Simulation summary

compound	symmetry	experimental value	functional	zero point swelling [% of volume]	volume at 300 K [Å³/atom]	density at 300 K [g/cm³]	static bulk modulus [GPa]	bulk modulus at 0 K [GPa]	bulk modulus at 300 K [GPa]
CsCl-type NiGa	-	volume = 12.09 Å³/atom (diffraction)	r2SCAN	0.58	12.12	8.79	176	172	164
orthorhombic LaCoAl4	#51	volume = 18.40 Å³/atom (diffraction), density = 4.61 g/cm³ (orthorhombic)	r2SCAN	0.54	18.30	4.63	88	86	84